The ionization energy of nitrogen (N) is 1402 kJ/mol. The ionization energy of the oxygen (O) atom is 1314 kJ/mol. The ionization energy of the fluorine (F) atom is 1681 kJ/mol. The measured ionization energy of neon (Ne) is 2081 kJ/mol. The ionization energy of the sodium (Na) atom is 496 kJ/mol. The ionization energy of magnesium (Mg) is 738 kJ/mol.